## rhombohedral Cr$_{6}$LaS$_{8}$ in R$\bar{3}$, $\mathrm{Cl_{S}}$ center (3-fold site), 1 out of 16
r²SCAN results
density of states within about 0.4 eV of the Fermi energy: 0.380 states/eV per atom

## orthorhombic Al$_{5}$CuPtCa in Imm2
r²SCAN results
Ca 3d projected DOS at the Fermi level (states/eV per Ca atom): 0.22
Pt 5d projected DOS at the Fermi level (states/eV per Pt atom): 0.15
Cu 3d projected DOS at the Fermi level (states/eV per Cu atom): 0.060
Al 3p projected DOS at the Fermi level (states/eV per Al atom): 0.22

## SrRh2Ge in Cmcm
r²SCAN results
Sr 4d projected DOS at the Fermi level (states/eV per Sr atom): 0.12
Rh 4d projected DOS at the Fermi level (states/eV per Rh atom): 0.24
Ge 4s projected DOS at the Fermi level (states/eV per Ge atom): 0.032
Ge 4p projected DOS at the Fermi level (states/eV per Ge atom): 0.14

## monoclinic Ga$_{2}$Cu$_{2}$Se$_{3}$Te in C2, $\mathrm{Hg_{Ga}}$ center, 12.5% Hg doping
r²SCAN results
length of lattice vector a: 12.78 angstrom
cell length b: 5.713 angstrom
cell parameter along the c axis: 5.721 angstrom
mean dopant–neighbour distance over the 4 closest atoms: 2.670 angstrom
volumetric strain based on volume per atom: 1.294 %

## rhombohedral GeP$_{2}$Se$_{6}$ in R3
HSE06 with spin–orbit coupling results
intrinsic a-axis conductivity per unit relaxation time (σ$_{a}$/τ) at T = 600 K: 0.00060 ×10¹⁸ per Ω m s
intrinsic a-axis conductivity per unit relaxation time (σ$_{a}$/τ) at T = 900 K: 0.026 ×10¹⁸ per Ω m s
σ$_{cc}$/τ at zero doping and T = 600 K: 0.00037 ×10¹⁸ per Ω m s
σ$_{cc}$/τ at zero doping and T = 900 K: 0.016 ×10¹⁸ per Ω m s

## monoclinic W$_{4}$O$_{24}$P$_{5}$ in Cc
r2SCAN+U results
B$_{0}$: 55 GPa

## Li$_{3}$N(10$\bar{1}$0) (P6/mmm)/GaAs(110) (F$\bar{4}$3m) junction
r2SCAN+rVV10 results
separation work: 1.27 J m-2
shortest distance across the interface: 1.89 angstrom
interface dipole potential: -1.69 eV

## monoclinic SnBa$_{2}$Rb$_{4}$P$_{4}$ in Cc
r2SCAN+rVV10 results
valence-band separation E$_{v1}$ − E$_{v2}$: 0.03 eV

## orthorhombic InMoO$_{4}$ in Cmmm
HSE06 results
direction-averaged hole mass m$_{h}$ (harmonic mean): 1.407 m0
Hill-averaged shear modulus G$_{H}$: 91.73 GPa
isotropic Young's modulus in the Voigt–Reuss–Hill (VRH) scheme: 240.7 GPa
VRH Poisson's ratio: 0.312
isotropic aggregate V$_{P}$: 7.252 km/s
v$_{t}$ (polycrystal): 3.792 km/s

## tetragonal Ga$_{4}$Rh$_{5}$Nb in P4/mmm
r²SCAN results
remark: metallic, and in good metals electrons carry most of the heat
Pugh's ductility index (B/G): 2.30
longitudinal sound velocity: 5.74 km/s
transverse wave speed c$_{T}$: 3.01 km/s
average sound speed v$_{avg}$: 3.37 km/s
T$_{Debye}$: 416 K
glass limit of κ$_{lat}$: 1.1 W/mK

## CO2 in Pnma
rev-vdW-DF2 results
cell volume per atom: 16 Å³/atom
expt.: CO2 (Pa-3): volume = 14.82 Å³/atom (150 K, diffraction)

## monoclinic selenium monosulfide in C2
r2SCAN+rVV10 results
remark: has imaginary modes
phonon ω$_{min}$ (imaginary modes negative): -32 cm⁻¹
max. phonon frequency: 548 cm⁻¹
highest LO phonon frequency at Γ: 543 cm⁻¹

## tetragonal Pd$_{7}$YTe$_{2}$ in I4/mmm
r²SCAN results
N(E$_{F}$) with SOC: 0.48 per eV per atom

## cubic PtNiMgSc in F$\bar{4}$3m
r²SCAN results
elastic stiffness constant C$_{11}$: 142 GPa
elastic stiffness constant C$_{12}$: 116 GPa
elastic stiffness constant C$_{44}$: 62.8 GPa

## MgScGaS4 in Imma
r²SCAN results
B$_{0}$: 83 GPa

## rhombohedral ReZnF$_{6}$ in R$\bar{3}$
r²SCAN results
length of lattice vector a: 5.081 angstrom
cell parameter along the c axis: 13.92 angstrom

## tetragonal AlAu$_{2}$Zn in P4/mmm, at the lattice parameters of MgAu$_{2}$Al
HSE06 results
theoretical band-gap energy: 0.0 eV

## Nb$_{4}$AlC$_{3}$(0001) (P6$_{3}$/mmc)/MgTe(11$\bar{2}$0) (P6$_{3}$mc) junction
r2SCAN+rVV10 results
remark: this method failed a lab check: work of separation
separation work: 1.77 J m-2

## orthorhombic V$_{2}$Mn$_{8}$Ba$_{7}$O$_{10}$F$_{23}$ in Cmmm
r2SCAN+U results
E$_{form}$: -3.2 eV/atom

## monoclinic Sn$_{2}$Zn$_{3}$SiP$_{6}$ in C2
r²SCAN results
direction-averaged hole mass m$_{h}$ (harmonic mean): 0.235 m0

## tetragonal Sn$_{3}$Ba$_{4}$O$_{10}$ in I4/mmm, n-type carriers
r2SCAN with spin–orbit coupling results
Seebeck coefficient at 600 K and a carrier concentration of 1e+18 cm⁻³: -460 uV/K
Seebeck coefficient at 600 K and a carrier concentration of 1e+19 cm⁻³: -266 uV/K
Seebeck coefficient at 600 K and a carrier concentration of 1e+20 cm⁻³: -97 uV/K

## monoclinic CdNa$_{4}$TeO$_{6}$ in C2
r²SCAN results
main component V$_{zz}$ of the EFG tensor at Cd: 7.98 ×10²¹ V/m²
asymmetry parameter η of the Cd EFG tensor: 0.22
main component V$_{zz}$ of the EFG tensor at Te: -2.65 ×10²¹ V/m²
asymmetry parameter η of the Te EFG tensor: 0.01

## monoclinic GaIn$_{3}$As$_{2}$Sb$_{2}$ in C2/m
r2SCAN-L results
theoretical band-gap energy: 0.0 eV

## BaCu(CO3)F2 in P63/m
r²SCAN results
average on-site force constant of Ba: 80 N/m
average on-site force constant of Cu: 198 N/m
average on-site force constant of C: 892 N/m
average on-site force constant of O: 396 N/m
average on-site force constant of F: 93 N/m

## triclinic C$_{32}$H$_{20}$Cu$_{2}$Mo$_{4}$N$_{4}$O$_{17}$ in P$\bar{1}$
r2SCAN+rVV10 results
energy separation between the spin-up and spin-down valence band maxima: 0.10 eV
onset of opposite-spin states above the bottom of the conduction band: 0.55 eV

## tetragonal Pd$_{12}$NiMn$_{3}$ in P4/mmm
r²SCAN results
nickel site moment: 1.07 μB

## rhombohedral CeNaTeS in R3m
r2SCAN+rVV10 results
main component V$_{zz}$ of the EFG tensor at S: -0.66 ×10²¹ V/m²
asymmetry parameter η of the S EFG tensor: 0.01
magnitude of e²qQ/h at the S site: 1.10 MHz
frequency of the uppermost S NQR line: 0.551 MHz

## Na6SnCl8 in Fm-3m
r2SCAN+rVV10 results
m$_{e}$*: 0.85 m0

## Heusler MnCo2Si in Fm-3m
PBEsol+SOC results
theoretical band-gap energy: 0.0 eV
expt.: band gap = 0 eV (full-Heusler, metallic, no gap)

## non-crystalline Si$_{0.77}$Y$_{0.23}$O$_{x}$N$_{y}$ (N/(N+O) = 0.52)
r²SCAN results
remark: a learned potential made the glass
static relative permittivity: 9.681

## tetragonal V$_{2}$PaLaO$_{8}$ in I$\bar{4}$
r²SCAN results
distance between the nearest vanadium and oxygen atoms: 1.72 angstrom
distance between the nearest protactinium and oxygen atoms: 2.18 angstrom
distance between the nearest lanthanum and oxygen atoms: 2.45 angstrom

## tetragonal Al$_{2}$Co$_{5}$Ti$_{3}$ in P4/mmm, (001)-plane biaxial strain: -1.2%
PET-OMat-S (machine-learned potential) results
cell volume per atom: 12 Å³/atom